Calculated properties

Crystal	Space group	Case	Functional	Remark	Result	experimental value
Cu6I5Br(01-11)	P3m1, No. 156	-	r2SCAN+rVV10	-	surface energy γ 0.2 J/m^2	-
Sc6Zn5Ge	Cmmm, No. 65	-	DFT (r2SCAN)	-	absorptive part ε2 of the interband dielectric function averaged from 800 to 2500 nm 16	-
Y5Ag2Ga2	Cmce, No. 64	-	DFT (r2SCAN)	-	reflectivity for light of wavelength 450 nm 44 %; reflectivity for light of wavelength 550 nm 51 %; reflectivity for light of wavelength 633 nm 54 %; reflectivity for light of wavelength 650 nm 55 %	-
KBeSbSe3	P21/m, No. 11	-	r2SCAN+rVV10	-	absolute value of eQV_zz/h at the beryllium nucleus 0.167 MHz; highest pure quadrupole resonance frequency of beryllium 0.083 MHz; electric field gradient Vzz at Sb -14.5 ×10²¹ V/m²; asymmetry parameter of the electric field gradient at Sb 0.23; absolute value of eQV_zz/h at the antimony nucleus 191 MHz; highest pure quadrupole resonance frequency of antimony 56.6 MHz	-
Mg4Pd2Sn5	P2/m, No. 10	-	DFT (r2SCAN)	-	elastic modulus c46 0.4 GPa	-
W2N	P-31m	on the lattice of Cr2N	MACE-MPA-0 (machine-learned potential)	-	bulk modulus 890 GPa	-
InGaBi2O8	P-1	-	DFT (PBEsol)	doubtful: the gap is so narrow that the bands may be crossed or inverted	computed direct gap Eg,dir 0.072 eV	-
Zr2CTe	R3m, No. 160	-	DFT (r2SCAN)	-	atomic volume 18 Å³/atom	-
ordered In0.5Al0.5N	Pna21, No. 33	hole carriers	HSE06 + SOC	-	maximum PF/τ at 300 K 17 ×10¹⁰ W/(m K² s); maximum PF/τ at 600 K 40 ×10¹⁰ W/(m K² s); maximum PF/τ at 900 K 54 ×10¹⁰ W/(m K² s)	-
Sc2PCl2	P-3m1, No. 164	-	r2SCAN+rVV10	-	shear modulus 24 GPa; modulus of elasticity in tension 59 GPa	-
La3Ni2B2N3(101)	I4/mmm, No. 139	Ni-terminated, with B beneath	DFT (r2SCAN)	-	workfunction 2.9 eV	-
Zn2Sn2As3P	C2, No. 5	Li_Zn	hybrid DFT (HSE06)	-	(0/−1) level relative to the valence band maximum 0.02 eV; (0/−1) level's depth below the conduction band minimum 0.95 eV	-
K3SbSe3	P213, No. 198	-	derived from AMSET without the carriers' screening of phonons (r2SCAN's bands fitted to HSE06's, with spin-orbit coupling), and from the phonons' Boltzmann equation (r2SCAN+rVV10)	-	peak p-type ZT at 600 K with the lattice thermal conductivity scaled from 300 K 0.136	-
CaMnGe2O6	C2/c, No. 15	-	r2SCAN+U	-	atomic volume 12 Å³/atom	-
SrLa5P6	C2/m	-	r2SCAN+rVV10	-	electric field gradient Vzz at Sr 0.24 ×10²¹ V/m²; asymmetry parameter of the electric field gradient at Sr 0.35; absolute value of eQV_zz/h at the strontium nucleus 1.74 MHz; highest pure quadrupole resonance frequency of strontium 0.287 MHz	-
NbVBr6	Fm-3m, No. 225	pressurized to 3 GPa	PBEsol+DMFT	-	computed E_gap 0.0 eV	-
TlSbF4	P21/c, No. 14	-	DFT (r2SCAN)	-	elastic modulus c11 40.6 GPa; elastic modulus c12 19.8 GPa; elastic modulus c13 16.3 GPa; elastic modulus c22 27.4 GPa; elastic modulus c23 15.0 GPa; elastic modulus c33 21.2 GPa	-
Ba2YInS5	Cmc21, No. 36	-	r2SCAN and r2SCAN+rVV10	-	maximum Pockels coefficient r_max 1.85 pm/V; maximum electro-optic figure of merit n³r 23.4 pm/V; maximum electro-optic figure of merit n³r/ε (ε along the field) 1.89 pm/V	-
C10H12S3	C2/m, No. 12	-	r2SCAN+rVV10	-	energy above the convex hull 96 meV/atom; atomisation energy per atom 4.63 eV per atom; ρ_calc 1.51 g/cc	-
ordered Mg0.5Zn0.5Te	I-42d, No. 122	-	DFT (r2SCAN)	signs depend on the cell's orientation	nonlinear optical coefficient d14 25.5 pm/V	-
Zn3MoO5	P3, No. 143	-	DFT (r2SCAN)	-	largest atom-resolved magnetic moment 1.30 μ_B; saturation magnetisation μ_0M_s 0.00 T; magnitude of the spin polarization at the Fermi level 0.00 %; energy advantage of parallel spin alignment over the best alternative arrangement -17 meV per magnetic atom	-
Y4Bi2SbAs	P2/m, No. 10	-	r2SCAN+rVV10	-	shear modulus 41.8 GPa; modulus of elasticity in tension 104 GPa; Poisson's ratio σ 0.24; ρ_calc 6.95 g/cc; modulus of hydrostatic compression 66.7 GPa; universal anisotropy index A^U 0.96	-
Co2AlSi2(01-11) on top of MgO(100)	-	-	r2SCAN+rVV10	this method failed a lab check: work of separation	work of separation per unit area 0.965 J/m^2	-
FeTi3S6	R-3, No. 148	-	DFT (r2SCAN)	-	Curie temperature 330 K; magnetic ordering temperature in the mean-field approximation 407 K; Weiss constant θ 407 K; magnon band width 148 meV	-
Sc4NiCu2Ga(11-20)	R-3m, No. 166	6.8 Å thin film	DFT (PBEsol)	-	surface energy γ 1.5 J/m^2	-
SmCrGe3	P63/mmc, No. 194	-	DFT (r2SCAN)	-	ρλ figure of merit along the worst transport axis 106 ×10⁻¹⁶ Ω m²	-
MgHfPt2Al2	P-3m1	-	DFT (r2SCAN)	-	electric field gradient Vzz at Mg -1.24 ×10²¹ V/m²; asymmetry parameter of the electric field gradient at Mg 0.00; absolute value of eQV_zz/h at the magnesium nucleus 5.94 MHz; highest pure quadrupole resonance frequency of magnesium 1.78 MHz; asymmetry parameter of the electric field gradient at Hf 0.00	-
C9H9ClO3	P21	at 1.5 GPa	rVV10	-	atomic volume 9 Å³/atom	C9H9ClO3 (P21) at ambient pressure: volume 10.29 Å³/atom (122 K, diffraction)
LiLa4AuO8	Cmmm, No. 65	electrons as charge carriers	HSE06 + SOC	-	maximum PF/τ at 300 K 9.4 ×10¹⁰ W/(m K² s); maximum PF/τ at 600 K 18 ×10¹⁰ W/(m K² s); maximum PF/τ at 900 K 25 ×10¹⁰ W/(m K² s)	-
body-centered cubic Ag3PO4	-	-	r2SCAN + SOC	The undoped crystal's own electrons and holes change the coefficient by 10 μV/K or more up to 10¹⁸ per cm³ at 600 K and up to 10²⁰ at 900 K, and the second set's often at heavier doping and lower temperature too. Those values, of which some even have their sign reversed, hang on the gap, and on giving electrons and holes the same relaxation time. r2SCAN usually makes a gap too narrow. HSE06 gives these bands a gap of 1.76 eV	equilibrium electron-hole pair density of the undoped crystal at 300 K 4.4e+14 per cm³; equilibrium electron-hole pair density of the undoped crystal at 600 K 3.8e+17 per cm³; equilibrium electron-hole pair density of the undoped crystal at 900 K 4.8e+18 per cm³	-
FeTiTaO6	Ima2, No. 46	-	r2SCAN+U	-	atomic volume 12 Å³/atom	-
MgCoBO4	Pnma, No. 62	V_O, Wyckoff position 4c at (0.05, 0.25, 0.74)	r2SCAN with HSE06 band edges	-	number of unpaired electrons (q = +1) 1; number of unpaired electrons (q = 0) 0.00	-